When Eu₄As₂O in I4/mmm is calculated with r²SCAN+rVV10 (remark: may be too low, without LO-TO splitting), the highest phonon frequency is 448 cm-1.
We ran r2SCAN on the Zn₃Ho(001) surface in Pnma (outermost layer Ho, subsurface Zn) and found that its work function is 3.3 eV.
When Ca2AlVO6 in C2/m is calculated with r2SCAN (remark: without LO-TO splitting), the highest zone-center phonon frequency is 840 cm-1.
We ran r²SCAN+U on the chromium(II) orthosilicate(010) surface in Fddd (outermost layer CrO₂, subsurface Si) and found that its moment within spheres of topmost atoms (Cr) is 2.88 μB.
When a Hg vacancy defect in ZnHgS₂ in Pmn2₁ (at the chemical potential limit most favorable to the defect) is calculated with r²SCAN with HSE06 band edges (remark: further charges may be stable), the formation energy with Fermi level in mid gap is 1.36 eV.
Experiment gives HgF2 (Fm-3m) a volume of 14.17 Å³/atom (diffraction). We ran SCAN on mercuric fluoride in Fm3̄m and found that its volume is 14 Å³/atom.
When neutral Li in an interstitial position in AlGa₄P₄As in I4̄ (relative to the pure elements, supercell of 30 atoms) is calculated with PET-MAD-S 1.6+D3(BJ) (machine-learned potential), the formation energy is -0.5 eV.
When Li3PaPu2S6 in C2/m is calculated with r2SCAN, the states at the Fermi level is 0.51 per eV per atom.
When Mg₄La in Immm is calculated with r2SCAN, the reflectance (450 nm) is 72 %, the reflectance (550 nm) is 73 %, the reflectance (633 nm) is 75 % and the reflectance (650 nm) is 76 %.
We ran PET-OMat-S (machine-learned potential) on MgCdTe2 in P-6m2 (2 + 2 superlattice) and found that its volume is 28 Å³/atom.
We ran r2SCAN on CoCr₃P₄ in Pm and found that its states at the Fermi level is 0.43 per eV per atom.
When Cd2SiSeF6 in I-42d is calculated with HSE06, the computed least direct gap is 3.99 eV and the computed band gap with spin-orbit coupling is 3.94 eV.
We ran r2SCAN on the MnCoO₃(0001) surface in R3̄ and found that its work function is 4.5 eV.
When interstitial Si in Cu₂SiSe₃ in Cc is calculated with r²SCAN with HSE06 band edges (remark: further charges may be stable), the transition level above valence band (+2/0) is 0.51 eV, the transition level below conduction band (+2/0) is 0.88 eV, the transition level above valence band (0/-1) is 1.09 eV and the transition level below conduction band (0/-1) is 0.31 eV.
We ran r²SCAN0 on Cs₂Ba₃P₄O₁₄ in P2₁2₁2₁ and found that its formation energy is -2.9 eV/atom.
We ran r²SCAN+U on RhNi₃Rb₂F₁₂ in R3̄m and found that its electrons per atom (filled shells, Rb 4p) is 6.0, its band centre from the Fermi level (filled shells, Rb 4p) is -9.09 eV, its electrons per atom (filled shells, Ni 3d) is 8.1, its band centre from the Fermi level (filled shells, Ni 3d) is -2.45 eV, its electrons per atom (filled shells, Rh 4d) is 6.8 and its band centre from the Fermi level (filled shells, Rh 4d) is -2.47 eV.
We ran r2SCAN on HgCdS₂ in C2 (under biaxial strain of +2.4% in the (010) plane) (remark: without LO-TO splitting) and found that its highest zone-center phonon frequency is 326 cm-1.
When PbLaAgTe3 in P21/m is calculated with r²SCAN+rVV10, the formation energy is -0.9 eV/atom.
When Rb₂GeClBr₃ in Immm is calculated with optB88-vdW, the hole mass (harmonic mean over directions) is 0.186 m_e, the shear modulus (Hill average) is 6.95 GPa, the Young's modulus (Hill average) is 18.83 GPa, the Poisson's ratio (Hill average) is 0.355, the longitudinal speed of sound in a polycrystal is 2.968 km/s and the transverse speed of sound in a polycrystal is 1.409 km/s.
We ran r2SCAN on Hf₂K₅F₁₃ in C2/m (T/K = 300) and found that its frequency below which heat is carried in 100 nm grains (50%) is 39 cm-1 and its frequency below which heat is carried in 100 nm grains (90%) is 209 cm-1.
We ran HSE06 on titanium nitride in P6̄m2 (using the MoN cell parameters) and found that its density of states within about 0.2 eV of the Fermi level is 0.092 states/eV per atom, its spin polarisation near the Fermi level is -18.76 % and its largest spin moment on one atom is 0.791 μB.
When AlAgCu₂ in Pmmn is calculated with r2SCAN, the resistivity times mean free path along worst axis is 9.40 ×10⁻¹⁶ Ω m².
When GaFeRu₂ in P4/mmm is calculated with r²SCAN + SOC, the magnetic anisotropy constant is 2.06 MJ/m³ and the magnetic anisotropy energy is 0.68 meV per magnetic atom.
We ran r²SCAN+rVV10 on MgGeSb₂ in I4̄2d and found that its field gradient Vzz (Mg) is 0.67 ×10²¹ V/m², its field gradient's asymmetry (Mg) is 0.00, its quadrupole coupling size (Mg) is 3.24 MHz, its highest NQR line (Mg) is 0.973 MHz, its field gradient Vzz (Ge) is 0.73 ×10²¹ V/m² and its field gradient's asymmetry (Ge) is 0.00.
We ran r²SCAN+U on FeCm₂SbO₇ in Imma and found that its mean electron effective mass is 2.40 m_e.
When VSc₂C₂ in C2/c is calculated with r2SCAN, the shear modulus is 105 GPa, the Young's modulus is 251 GPa, the Poisson ratio is 0.20, the density is 4.03 g/cm³, the hydrostatic bulk modulus is 137 GPa and the universal anisotropy index is 0.33.
When OsSbTe in P21/c is calculated with r²SCAN + SOC, the valence spin splitting is 0.00 meV, the valence spin splitting coefficient α is 0.00 eV Å, the conduction spin splitting is 0.00 meV and the conduction spin splitting coefficient α is 0.00 eV Å.
When the CoBaSi₂(100) surface in Pmmn (slab thickness = 7.7 Å) is calculated with LDA, the work function is 2.7 eV.
We ran r2SCAN on Ca₇H₁₂Cl₂ in P6̄ and found that its static dielectric constant is 10.
We ran r2SCAN on Al₂SiS in I4̄2d (T/K = 300) and found that its lattice thermal conductivity within one 100 nm grain (a) is 12 W/(m K), its lattice thermal conductivity within one 100 nm grain (b) is 12 W/(m K) and its lattice thermal conductivity within one 100 nm grain (c) is 11 W/(m K).
When TiCrGaO₆ in P4₂nm is calculated with r²SCAN+U, the formation energy is -2.3 eV/atom.
When Bi₄ScSe₇ in P3̄m1 is calculated with GFN1-xTB (tight binding), the shear modulus (Hill average) is 13.75 GPa, the Young's modulus (Hill average) is 33.43 GPa, the elastic constant C11 is 63.60 GPa, the elastic constant C12 is 21.86 GPa, the elastic constant C13 is 7.63 GPa and the elastic constant C33 is 16.78 GPa.